According to HSE06, Ra2YCu2CoO7 (Pmmm) has a theoretical least direct gap of 1.69 eV and a theoretical band gap with spin-orbit coupling of 1.68 eV.

According to r²SCAN, Sr2ZnRhO6 (P21/c, monoclinic) has a theoretical least direct gap of 0.49 eV.

At the HSE06 level, B20 RuGe (P213, cubic) shows a theoretical least direct gap of 0.70 eV, a theoretical band gap with spin-orbit coupling of 0.51 eV and a theoretical least direct gap with spin-orbit coupling of 0.59 eV. Experimentally, it has a band gap of 0.15 eV (B20 cubic, ceramic, electrical resistivity).

At the r²SCAN+rVV10 level, Rb2CeAcSe4 (P2/m, monoclinic) shows a theoretical least direct gap of 1.08 eV and a theoretical band gap with spin-orbit coupling of 1.01 eV.

At the r²SCAN+rVV10 level, Ge2Se5 (I41/acd) shows a theoretical least direct gap of 1.92 eV.

At the PBE0 level, MgV2O5 (Cmcm, orthorhombic) shows a theoretical least direct gap of 4.68 eV, a density of 3.40 g/cm³ and an energy above competing phases of -7 meV/atom.

At the r²SCAN+U level, NaNpO2(CO3) (Pmn21, orthorhombic) shows a theoretical least direct gap of 2.65 eV and a theoretical band gap with spin-orbit coupling of 2.60 eV.

According to r²SCAN, Ca2PtO4 (Pbam, orthorhombic) has a theoretical least direct gap of 1.76 eV and a theoretical band gap with spin-orbit coupling of 1.46 eV.

According to HSE06, Rb2CdNp3S8 (Cm, monoclinic) has a theoretical least direct gap of 2.37 eV.

According to HSE06, K3Fe(PO4)2 (P-3m1, trigonal) has a theoretical least direct gap of 3.21 eV.

According to HSE06, RhSeF (C2/m, monoclinic) has a theoretical least direct gap of 2.03 eV and a theoretical band gap with spin-orbit coupling of 1.96 eV.

According to HSE06, TlSrSBr (R3m, rhombohedral) has a theoretical least direct gap of 3.41 eV, a theoretical band gap with spin-orbit coupling of 3.26 eV and a theoretical least direct gap with spin-orbit coupling of 3.27 eV.

According to r²SCAN, Sr5As2S2 (Pnma, orthorhombic) has a theoretical least direct gap of 1.27 eV.

According to HSE06, KNa2AsBr6 (R3) has a theoretical least direct gap of 4.09 eV, a theoretical band gap with spin-orbit coupling of 3.92 eV and a theoretical least direct gap with spin-orbit coupling of 3.92 eV.

At the r²SCAN0 level, rock-salt CaO shows a theoretical least direct gap of 6.85 eV. Experimentally, CaO (Fm-3m) has a smallest direct gap of 6.88 eV (NaCl type, single crystal, 2 K, direct gap at X point).

According to HSE06, La3GdO4Br4 (P4mm) has a theoretical least direct gap of 5.36 eV.

At the HSE06 level, YBO3 (Pnma, orthorhombic) shows a theoretical least direct gap of 6.67 eV and a theoretical band gap with spin-orbit coupling of 6.67 eV.

According to HSE06, K2CdGeSe4 (I-4, tetragonal) has a theoretical least direct gap of 2.49 eV and a theoretical band gap with spin-orbit coupling of 2.46 eV.

At the HSE06 level, UOS (P4/nmm, tetragonal) shows a theoretical least direct gap of 0.89 eV.

According to HSE06, Tl2La2PaS6 (C2/m, monoclinic) has a theoretical least direct gap of 2.13 eV.

At the HSE06 level, ordered In1.5Ga0.5O3 (R3, rhombohedral) shows a theoretical least direct gap of 3.13 eV, a theoretical band gap with spin-orbit coupling of 3.06 eV, a density of 7.16 g/cm³ and an energy above competing phases of 53 meV/atom.

According to HSE06, Ba5Ga6F2 (P-3c1, trigonal) has a theoretical least direct gap of 1.00 eV and a theoretical band gap with spin-orbit coupling of 0.88 eV.

At the HSE06 level, Ga2Te5 (C2/m, monoclinic) shows a theoretical least direct gap of 1.22 eV. Experimentally, Ga2Te5 (I4/m) has a smallest direct gap of 1.36 eV (film, optical absorption corrected for scattering).

According to HSE06, GdMo5O8 (P21/c, monoclinic) has a theoretical least direct gap of 1.50 eV.